First-principles data

According to HSE06, orthorhombic GaAgTeSe (I2$_{1}$2$_{1}$2$_{1}$) has a computed smallest valence-to-conduction band separation at the same k-point of 1.32 eV.

According to HSE06+D3, tetragonal La$_{2}$CsI$_{4}$Br (I4/mcm) has a computed smallest valence-to-conduction band separation at the same k-point of 0.79 eV and a density of 5.77 g/cm^3.

At the HSE06 level, orthorhombic AuBaF (Pnma) shows a computed smallest valence-to-conduction band separation at the same k-point of 0.97 eV.

According to r2SCAN, orthorhombic CuK$_{2}$RbSi$_{4}$ (Ama2) has a computed smallest valence-to-conduction band separation at the same k-point of 1.47 eV.

According to r2SCAN+D4, orthorhombic CuSiSe$_{2}$I (Pmn2$_{1}$) has a computed smallest valence-to-conduction band separation at the same k-point of 0.14 eV.

At the r2SCAN+U level, FeTa2MoO8 (Imm2) shows a computed smallest valence-to-conduction band separation at the same k-point of 0.82 eV.

According to HSE06, trigonal Be$_{2}$KF$_{5}$ (P31m) has a computed smallest valence-to-conduction band separation at the same k-point of 9.49 eV.

According to HSE06, tetragonal NbCoO$_{4}$ (I4$_{1}$md) has a computed smallest valence-to-conduction band separation at the same k-point of 3.47 eV.

At the HSE06 level, orthorhombic BiNaO$_{2}$ (Fdd2) shows a computed smallest valence-to-conduction band separation at the same k-point of 2.48 eV.

According to HSE06, alpha-germanium monosulfide has a computed smallest valence-to-conduction band separation at the same k-point of 1.71 eV. Experiment gives it a smallest direct gap of 1.6 eV (single crystal, room-temperature absorption).

At the HSE06 level, LaSF (P4/nmm) shows a computed smallest valence-to-conduction band separation at the same k-point of 2.39 eV. In the lab, LaSF (P4/nmm) shows a band gap of 2.71 eV (powder, diffuse reflectance).

At the HSEsol level, wurtzite indium antimonide (P6$_{3}$mc) shows a computed smallest valence-to-conduction band separation at the same k-point of 0.43 eV, a density of 5.79 g/cm^3 and an E$_{compound}$ − E$_{competing}$ phases of 9 meV atom⁻¹. In experiments on InSb (sphalerite, F-43m), the band gap is 0.18 eV (at Γ). In experiments on InSb (zincblende, F-43m), the density is 5780 kg/m³ (298 K).

At the HSE06 level, Na4UO5 (I4/m) shows a computed smallest valence-to-conduction band separation at the same k-point of 4.17 eV.

At the HSE06 level, CuCl (P-3) shows a computed smallest valence-to-conduction band separation at the same k-point of 3.15 eV. Experimentally, CuCl (sphalerite, F-43m) has a band gap of 3.4 eV (4.2 K, direct).

According to HSE06, rhombohedral WLaBaRbO$_{6}$ (R3) has a computed smallest valence-to-conduction band separation at the same k-point of 4.04 eV.

At the HSE06 level, tetragonal Ga$_{2}$GeS (I$\bar{4}$2d) shows a computed smallest valence-to-conduction band separation at the same k-point of 1.57 eV.